DFT results

Q: What does r2SCAN+rVV10 give for rubidium lithium uranium sulfide (Rb2LiU2S6) [C2/m]?
A: The E above hull is 17 meV/atom, the atomisation energy per atom is 4.74 eV per atom, the density is 4.44 g/cm^3 and the SOC-corrected formation energy is -1.683 eV per atom.

Task: estimate the r2SCAN+rVV10 result for NaTlAgCl3 [P21/m].
Answer: E above hull 50 meV/atom, atomisation energy per atom 3.06 eV per atom, density 4.78 g/cm^3 and SOC-corrected formation energy -1.268 eV per atom

Task: estimate the r2SCAN result for samarium cobalt boride (SmCo4B4) [P42/n] (remark: One compound that might be among its lowest competing phases, Sm11Co40B40 (from the Materials Project, space group P-42_1c, with 182 atoms in its primitive cell), went uncalculated, so the energy above the hull may be too low).
Answer: E above hull 0.0 meV/atom

Task: estimate the r2SCAN+rVV10 result for TlGeI3 [Pnma].
Answer: E above hull 0.0 meV/atom, atomisation energy per atom 2.64 eV per atom, density 6.09 g/cm^3 and SOC-corrected formation energy -0.440 eV per atom

Task: estimate the r2SCAN+rVV10 result for C14H30N2O14 [P-1].
Answer: E above hull 148 meV/atom, atomisation energy per atom 4.42 eV per atom and density 1.59 g/cm^3

Q: What does r2SCAN give for terbium tungsten nitride (TbWN3) [P21/m] (remark: 4f levels left out)?
A: The E above hull is 6 meV/atom, the density is 8.20 g/cm^3 and the SOC-corrected formation energy is -1.184 eV per atom.

Task: estimate the r2SCAN+rVV10 result for C11H9Cl2N3O [P-1].
Answer: E above hull 337 meV/atom, atomisation energy per atom 4.93 eV per atom and density 1.70 g/cm^3

Task: estimate the r2SCAN+U result for paralammerite (copper(II) orthoarsenate).
Answer: E above hull 0.0 meV/atom and density 5.02 g/cm^3
In experiments on Cu3(AsO4)2 (synthetic monoclinic P21/c), the density is 5.032 g/cm³ (X-ray density from cell).

Q: What does r2SCAN+rVV10 give for C16H11NO3 [P-1]?
A: The E above hull is 216 meV/atom, the atomisation energy per atom is 5.40 eV per atom and the density is 1.52 g/cm^3.

Q: What does r2SCAN+rVV10 give for CaBaGeSe4 [P21/m]?
A: The E above hull is 31 meV/atom, the atomisation energy per atom is 4.27 eV per atom and the density is 4.73 g/cm^3.

Q: What does r2SCAN+rVV10 give for barium manganese zirconium telluride (Ba2MnZrTe5) [Cmc21]?
A: The E above hull is 32 meV/atom, the atomisation energy per atom is 4.33 eV per atom, the density is 5.71 g/cm^3 and the SOC-corrected formation energy is -1.391 eV per atom.

Task: estimate the r2SCAN+rVV10 result for lithium tantalum chloride (LiTaCl6) [P-31m].
Answer: E above hull 37 meV/atom, atomisation energy per atom 3.97 eV per atom, density 3.32 g/cm^3 and SOC-corrected formation energy -1.742 eV per atom

Task: estimate the r2SCAN+rVV10 result for Cs3YU2Se6 [C2/m].
Answer: E above hull 4 meV/atom, atomisation energy per atom 4.67 eV per atom, density 5.97 g/cm^3 and SOC-corrected formation energy -1.742 eV per atom

Q: What does r2SCAN give for potassium silver neptunium oxide (K4AgNp3O12) [Im-3m]?
A: The E above hull is 5 meV/atom, the atomisation energy per atom is 5.23 eV per atom, the density is 6.15 g/cm^3 and the SOC-corrected formation energy is -2.594 eV per atom.

Task: estimate the r2SCAN+rVV10 result for lithium indium bromide (LiInBr4) [P-42c].
Answer: E above hull 45 meV/atom, atomisation energy per atom 2.90 eV per atom and density 3.92 g/cm^3

Q: What does r2SCAN+U+rVV10 give for RbCuCl3 (rubidium copper trichloride) [Pbcn]?
A: The E above hull is 0.0 meV/atom and the density is 3.43 g/cm^3.

Task: estimate the r2SCAN+rVV10 result for barium lanthanum bismuth sulfide (BaLaBi2S6) [P21/c].
Answer: E above hull 0.0 meV/atom, atomisation energy per atom 4.42 eV per atom, density 5.76 g/cm^3 and SOC-corrected formation energy -1.361 eV per atom

Q: What does r2SCAN give for actinium scandium molybdenum oxide (AcScMoO6) [P312]?
A: The E above hull is 48 meV/atom, the atomisation energy per atom is 6.48 eV per atom, the density is 5.93 g/cm^3 and the SOC-corrected formation energy is -3.115 eV per atom.

Task: estimate the r2SCAN result for sillimanite-type lithium zinc fluorosulphate.
Answer: E above hull 0.0 meV/atom, atomisation energy per atom 4.26 eV per atom and density 3.59 g/cm^3

Task: estimate the r2SCAN result for neodymium plutonium oxide (Nd6PuO12) [R-3] (remark: 4f levels left out).
Answer: E above hull 0.0 meV/atom, density 7.23 g/cm^3 and μ_net without 4f moments 2 μB per formula unit

Task: estimate the r2SCAN+rVV10 result for CrH16C8O2Br2 [P-1].
Answer: E above hull 140 meV/atom, atomisation energy per atom 4.19 eV per atom and density 2.24 g/cm^3

Task: estimate the r2SCAN result for TiBa5N4F2 [Amm2].
Answer: E above hull 83 meV/atom, atomisation energy per atom 4.74 eV per atom and density 5.44 g/cm^3

Q: What does r2SCAN+rVV10 give for C8H6ClNO4 [P-1]?
A: The E above hull is 428 meV/atom, the atomisation energy per atom is 4.92 eV per atom and the density is 1.73 g/cm^3.

Task: estimate the r2SCAN result for lithium ruthenium technetium oxide (Li4RuTcO6) [C2].
Answer: E above hull 6 meV/atom, atomisation energy per atom 4.85 eV per atom and density 5.06 g/cm^3